DFT results

Crystal & Space group & Theory & Remark & Result & lab value \\
\hline
trinickel disulfide (Ni3S2) & Cmcm & r²SCAN & - & E$_{hull}$ 137 meV atom⁻¹; cohesive energy E$_c$ 4.27 eV/atom; D(E$_F$) 0.50 per eV per atom; bare electronic specific heat coefficient γ 5.85 mJ/(mol K²); ρ 6.57 g/cm³ & Ni3S2 (R32): cohesive energy 4.3 eV per atom, Sommerfeld coefficient 8.1 mJ/(mol K²) (at low temperatures, by heat-pulse calorimetry); Ni3S2 (heazlewoodite, R32): density 5.82 g/cm³ \\
Cs$_2$SiH$_6$ & Fm$\bar{3}$m & GGA-PBEsol & doubtful & average linear thermal expansion coefficient at 300 K 34.62 ×10⁻⁶ K⁻¹; Grüneisen parameter at 300 K 1.579; heat capacity at constant pressure (300 K) 112.41 J/(mol K); standard entropy at 298.15 K 156.60 J/(mol K) & - \\
In2ScTi5Ag4 & I4/mmm & PBEsol+DMFT & - & γ 64.34 mJ/(mol K²) & - \\
Y5CuIn4 & P4/mmm & r²SCAN & - & E$_{hull}$ 34 meV atom⁻¹; cohesive energy E$_c$ 3.94 eV/atom; D(E$_F$) 0.58 per eV per atom; bare electronic specific heat coefficient γ 13.7 mJ/(mol K²); ρ 6.34 g/cm³ & - \\
Hf$_3$GeCN & P$\bar{3}$m1 & r²SCAN & - & E$_{hull}$ 88 meV atom⁻¹; cohesive energy E$_c$ 7.08 eV/atom; D(E$_F$) 0.27 per eV per atom; bare electronic specific heat coefficient γ 3.84 mJ/(mol K²); ρ 12.26 g/cm³; heat of formation with spin-orbit effects included -1.187 eV/atom & - \\
EuAl$_2$Si$_2$ & P$\bar{3}$m1 & r²SCAN & - & E$_{hull}$ 0.0 meV atom⁻¹; cohesive energy E$_c$ 4.14 eV/atom; D(E$_F$) 0.33 per eV per atom; bare electronic specific heat coefficient γ 3.90 mJ/(mol K²); ρ 4.06 g/cm³ & - \\
CaAg$_2$Se$_2$ & P$\bar{3}$m1 & PET-OMAD-S (machine-learned potential) & - & standard entropy at 298.15 K 220.70 J/(mol K) & - \\
Pd$_5$Se & Cmmm & r²SCAN & - & E$_{hull}$ 98 meV atom⁻¹; cohesive energy E$_c$ 3.88 eV/atom; D(E$_F$) 0.75 per eV per atom; bare electronic specific heat coefficient γ 10.68 mJ/(mol K²); ρ 11.02 g/cm³ & - \\
Fe5Ga & Cmmm & r²SCAN & - & vibrational entropy S$_{vib}$ at T = 50 K 8.4 J/(mol K); vibrational entropy S$_{vib}$ at T = 100 K 41.4 J/(mol K); vibrational entropy S$_{vib}$ at T = 200 K 112.2 J/(mol K); vibrational entropy S$_{vib}$ at T = 298 K 164.4 J/(mol K); vibrational entropy S$_{vib}$ at T = 600 K 264.0 J/(mol K); vibrational entropy S$_{vib}$ at T = 1000 K 339.6 J/(mol K) & - \\
BiMg$_2$O$_2$(PO$_4$) & Pnma & r²SCAN & - & vibrational entropy S$_{vib}$ at T = 50 K 15 J/(mol K); vibrational entropy S$_{vib}$ at T = 100 K 47 J/(mol K); vibrational entropy S$_{vib}$ at T = 200 K 118 J/(mol K); vibrational entropy S$_{vib}$ at T = 298 K 180 J/(mol K); vibrational entropy S$_{vib}$ at T = 600 K 321 J/(mol K); vibrational entropy S$_{vib}$ at T = 1000 K 439 J/(mol K) & - \\
Mn$_3$Ir$_5$ & Cmmm & r²SCAN & - & E$_{hull}$ 37 meV atom⁻¹; cohesive energy E$_c$ 5.99 eV/atom; D(E$_F$) 0.77 per eV per atom; bare electronic specific heat coefficient γ 14.64 mJ/(mol K²); ρ 16.97 g/cm³; heat of formation with spin-orbit effects included -0.333 eV/atom & - \\
CuSbSe & P2$_1$3 & r²SCAN & - & E$_{hull}$ 85 meV atom⁻¹; cohesive energy E$_c$ 3.07 eV/atom; D(E$_F$) 0.53 per eV per atom; bare electronic specific heat coefficient γ 3.72 mJ/(mol K²); ρ 7.01 g/cm³; heat of formation with spin-orbit effects included -0.082 eV/atom & - \\